Simulation summary

Al1 Nb1 Ti1 W1 (I-4m2) by mBEEF => theoretical band gap 0.0 eV
MgPbSn4Se6 (P2/m), neutral Se vacancy (site 4 of 4), 24-atom cell by r²SCAN => mean outward shift of the defect site's first shell of neighbours -0.123 Å, largest shift of a host atom 0.520 Å
Si1 Ta4 Zn1 (I422) by r²SCAN => volume 16 Å³/atom
pseudowollastonite-type SrGeO3 (C2/c) by r²SCAN => bulk modulus 71 GPa [experiment: SrGeO3 (Pm-3m): bulk modulus = 203 GPa (powder, synchrotron X-ray diffraction at 22-55 GPa)]